formula; space group; system; functional; remark; result; expt.
iridium diselenide; Pnma, orthorhombic; -; r²SCAN + SOC; The undoped crystal's own electrons and holes change the coefficient by 10 μV/K or more up to 10²¹ per cm³ at 300 K, up to 10²¹ at 600 K and up to 10²¹ at 900 K, and the second set's often at heavier doping and lower temperature too. Those values hang on the overlap, and on giving electrons and holes the same relaxation time. r2SCAN can close a real gap. HSE06 gives these bands no gap; "undoped Seebeck coefficient with scattering by density of states (300 K) 19 μV/K; undoped Seebeck coefficient with scattering by density of states (600 K) 8 μV/K; undoped Seebeck coefficient with scattering by density of states (900 K) 0 μV/K"; -
ilmenite-type TiSnO3; R-3, rhombohedral; at T = 300 K; r²SCAN+rVV10; -; "frequency below which heat is carried in 100 nm grains (50%) 55 cm-1; frequency below which heat is carried in 100 nm grains (90%) 245 cm-1"; -
La1 Nb1 O6 Si1; P-31c, trigonal; -; GGA-PBEsol; -; static dielectric constant 28.2; -
SiGeS2Se2; P21; -; r²SCAN+D3(BJ); doubtful; hole mass (harmonic mean over directions) 2.123 m_e; -
YMg4Cu; Cmmm; neutral Cu vacancy, Cu-rich; r²SCAN; -; "unrelaxed formation energy 1.00 eV; change of net moment 0.0 μB"; -
ScPdPtCu; I-4m2; -; r²SCAN; -; "colour CIELAB (L*) 79; colour CIELAB (a*) 3; colour CIELAB (b*) 3; colour CIELAB (C*) 5"; -
O4 Pd1 Sb1; I41md, tetragonal; -; r²SCAN+rVV10; -; "largest atomic moment 0.66 μB; magnetisation 0.17 T; size of the spin polarisation at Fermi level 99 %; lead of parallel spins over the best other order 13 meV per magnetic atom"; -
Cs1 K1 S2; Imm2, orthorhombic; -; SevenNet-0 (machine-learned potential); -; lowest optical phonon at the zone centre (negative if imaginary) 69.99 cm⁻¹; -
Ag2 Al5 Zn4; Pbam, orthorhombic; -; r²SCAN; -; "interband ε2 (0.5 eV) 235; interband ε2 (0.75 eV) 125; interband ε2 (1 eV) 75; interband ε2 (1.25 eV) 62; interband ε2 (1.5 eV) 45; interband ε2 (2 eV) 21"; -
Ca2AgFeO3Se; P4/nmm; -; r²SCAN; -; "electrons per atom (filled shells, Ag 4d) 9.8; band centre from the valence band top (filled shells, Ag 4d) -3.92 eV; electrons per atom (filled shells, Fe 3d) 5.8; band centre from the valence band top (filled shells, Fe 3d) -4.41 eV; electrons per atom (filled shells, O 2p) 5.3; band centre from the valence band top (filled shells, O 2p) -3.46 eV"; -
AuGaS2; I-42d; -; PET-MAD-S 1.6 (machine-learned potential); -; formation energy -0.46 eV per atom; -
Cs1 In5 S8; C2/m, monoclinic; -; r²SCAN; -; highest polar longitudinal frequency 349 cm-1; -
strontium tungstate; P4/nbm, tetragonal; holes; r²SCAN + SOC; -; "highest power factor over relaxation time (300 K) 31 ×10¹⁰ W/(m K² s); highest power factor over relaxation time (600 K) 43 ×10¹⁰ W/(m K² s); highest power factor over relaxation time (900 K) 45 ×10¹⁰ W/(m K² s)"; -
neodymium tantalate; P21/c, monoclinic; -; r²SCAN; -; "elastic constant (C11) 204 GPa; elastic constant (C12) 91.6 GPa; elastic constant (C13) 88.5 GPa; elastic constant (C22) 298 GPa; elastic constant (C23) 131 GPa; elastic constant (C33) 293 GPa"; -
P2 Pd3 S2 Se6; P-3m1, trigonal; -; r²SCAN + SOC; The undoped crystal's own electrons and holes change the coefficient by 10 μV/K or more up to 10¹⁸ per cm³ at 900 K, and the second set's often at heavier doping and lower temperature too. Those values hang on the gap, and on giving electrons and holes the same relaxation time. r2SCAN usually makes a gap too narrow. HSE06 gives these bands a gap of 2.07 eV; undoped carriers of each sign (900 K) 5.8e+16 per cm³; -
CuS3I; P1; -; HSE; -; theoretical band gap 2.34 eV; -
P4/mbm Mo3B2(110) on R-3c Ti2O3(11-20); -; -; r²SCAN+rVV10; -; "work of separation 2.69 J/m²; shortest distance across 1.96 Å; contact potential 1.05 eV"; -
Al1 Au1 B4; P6/mmm, hexagonal; -; GGA-PBEsol; without LO-TO splitting; highest zone-center phonon 925 cm⁻¹; -
Ba1 Co1 Mn1 O5 Y1; P4mm, tetragonal; -; r²SCAN+U; -; "quadrupole coupling size (Mn) 13.5 MHz; highest NQR line (Mn) 4.06 MHz"; -
B5 Ni12 Sn1; Immm, orthorhombic; -; r²SCAN; -; "interband ε2 (3 eV) 9.4; interband ε2 (5 eV) 7.7"; -
Co2 Hf1 Zr1; P4/mmm, tetragonal; -; r²SCAN; -; "permittivity at 633 nm (ε1) 9.4; permittivity at 633 nm (ε2) 15"; -
KNa2Ni2O4; P21/c; -; r²SCAN+U shifted to the HSE06 gap; -; "theoretical onset above band gap 0.02 eV; onset of direct absorption at 10 per μm 2.29 eV; direct absorption at 589 nm 0.00 per μm; efficiency of an ideal solar cell 0.5 μm thick by direct absorption 16.2 %"; -
MnGaAlTe3Se; P3m1; -; r²SCAN+rVV10; -; volume 28.3 Å³ per atom; -
C8H5CoKO5; C2/c, monoclinic; -; r²SCAN+rVV10; -; "hole mass within layers 5.9 m_e; hole density of states mass 6.9 m_e; effective density of valence states at 300 K 4.5e+20 per cm³; distance to the next valence band of its spin 0.00 eV; distance to the valence top of the other spin 0.13 eV"; -
ZnC2O4·2H2O; C2/c; -; r²SCAN+rVV10; -; isochoric specific heat at 298 K 0.900 J/(g K); -
Al2 O7 Rb2 Sb2; P-3m1, trigonal; at T = 300 K; r²SCAN; -; "median speed (heat carriers along the best direction) 2.0 km/s; median lifetime (heat carriers along the best direction) 9.2 ps"; -
B1 table salt; -; (110) biaxial strain, ε = +2.25%; HSE06@PBE; -; theoretical smallest direct gap 6.260 eV; unstrained NaCl (Fm-3m): band gap = 8.5 eV
Pt2CoAl; P4/mmm; -; HSE12; -; "elastic constant C13 167.8 GPa; elastic constant C33 279.5 GPa; elastic constant C44 104.3 GPa; largest spin moment on one atom 2.114 μB; Poisson's ratio (Hill average) 0.302; longitudinal speed of sound in a polycrystal 4.830 km/s"; -
B1 Cu1 Se2; C2/m, monoclinic; holes; r²SCAN + SOC; The undoped crystal's own electrons and holes change the coefficient by 10 μV/K or more up to 10²¹ per cm³ at 300 K, up to 10²¹ at 600 K and up to 10²¹ at 900 K, and the second set's often at heavier doping and lower temperature too. Those values hang on the overlap, and on giving electrons and holes the same relaxation time. r2SCAN can close a real gap; "highest power factor over relaxation time (300 K) 2.7 ×10¹⁰ W/(m K² s); highest power factor over relaxation time (600 K) 7.6 ×10¹⁰ W/(m K² s); highest power factor over relaxation time (900 K) 10 ×10¹⁰ W/(m K² s)"; -
Cu6 Pd1 Zn2; C2/m, monoclinic; -; r²SCAN; -; "elastic constant (C44) 81.0 GPa; elastic constant (C55) 44.5 GPa; elastic constant (C66) 76.3 GPa; elastic constant (C15) 26.1 GPa; elastic constant (C25) 2.6 GPa; elastic constant (C35) -30.3 GPa"; -
C3H5N3O8; Cmc21, orthorhombic; -; MACE-MPA-0+D3(BJ) (machine-learned potential); -; volume 10.9 Å³ per atom; volume = 10.48 Å³/atom (293 K, diffraction)
Ag3 Au2 Ge1; Imma, orthorhombic; -; r²SCAN; -; "permittivity at 633 nm (ε1) -9.8; permittivity at 633 nm (ε2) 18"; -